Calculated properties

When ZrTiSi (R3m) is calculated with PBEsol, the density of states within about 0.2 eV of the Fermi level is 0.452 states/eV per atom, the mean Fermi velocity is 2.400 10⁵ m/s, the shear modulus (Hill average) is 34.20 GPa, the Young's modulus (Hill average) is 92.62 GPa, the elastic constant C11 is 122.4 GPa and the elastic constant C12 is 96.10 GPa.
We ran PBE on zinc-blende GaSb (F-43m) (-3.6% biaxial strain in the (001) plane, other dimensions held) and found that its energy relative to the unstrained cell is 27.34 meV/atom and its mean in-plane stress, positive in tension is -4.397 GPa.
When Ca2PbSnSe4 (Cmmm) is calculated with r2SCAN+rVV10, the lowest optical vibration is 48 cm⁻¹ and the highest vibration at Γ, with the longitudinal shift is 215 cm⁻¹.
When Na2ThTi3O9 (Pnma) is calculated with r²SCAN, the static dielectric constant is 161.
When TiMoC (I4_1md) is calculated with r²SCAN, the elastic constant C33 is 277.1 GPa, the elastic constant C44 is 97.63 GPa, the Drude plasma energy (mean over directions) is 2.936 eV, the Drude plasma energy (in the basal plane) is 3.141 eV, the Drude plasma energy (along c) is 2.473 eV and the resistivity times mean free path, ρλ (mean over directions) is 14.52 10⁻¹⁶ Ω m².
We ran PBEsol with the coupling to phonons on SrNiSn2 (Cmcm) and found that its Sommerfeld coefficient γ is 7.30 mJ/(mol K²).
When Sn2OF2 (C2/m) is calculated with the Bethe-Salpeter equation (on r2SCAN's bands), the binding energy of the lowest singlet exciton by the Bethe-Salpeter equation is 0.352 eV, the height of the first bright exciton above the lowest singlet is 0.000 meV, the separation of the lowest singlet from the first that isn't dark is 0.000 meV, the total oscillator strength of the first bright exciton is 2.24 per nm³, the best-polarised oscillator strength of the first bright exciton is 6.7 per nm³ and the height of the lowest singlet exciton above the lowest triplet is 426.4 meV.
When LaAcMo2N6 (R3) is calculated with r²SCAN, the volume is 13 Å³ per atom.
We ran r²SCAN on hcp Mg and found that its mean Fermi velocity is 10.45 10⁵ m/s, its Drude plasma energy (mean over directions) is 7.349 eV, its Drude plasma energy (in the basal plane) is 7.124 eV, its Drude plasma energy (along c) is 7.780 eV, its resistivity times mean free path, ρλ (mean over directions) is 10.49 10⁻¹⁶ Ω m² and its resistivity times mean free path, ρλ (in the basal plane) is 10.93 10⁻¹⁶ Ω m².
When CsGaF4 (P4/mmm) is calculated with r²SCAN, the volume is 16 Å³ per atom.
We ran r2SCAN+rVV10 on YWO3N (Pc) and found that its volume is 12 Å³ per atom.
We ran LDA on CaC2-I and found that its volume is 15 Å³ per atom. Measurements on CaC2 (P-1) find a volume of 16.32 Å³/atom (diffraction).
We ran r²SCAN on TiCrH4 (R-3m) (no spin) and found that its volume is 6 Å³ per atom.
When AlB2-type NbB2 (P6/mmm) is calculated with PBEsol, the lowest optical phonon at the zone centre (negative if imaginary) is 435.2 cm⁻¹ and the electrons' mean free path at 300 K is 7.656 nm.
We ran LDA on a two-dimensional crystal of GeBiSbSe4 (both in-plane lattice constants changed by -1.2%) and found that its energy relative to the unstrained cell is 2.127 meV/atom and its mean in-plane stress, positive in tension is -1.522 N/m.
When the (11-20) InGaPAs surface (R3m) (4.1 Å thick layer) is calculated with PBE, the surface ionization energy is 5.3 eV.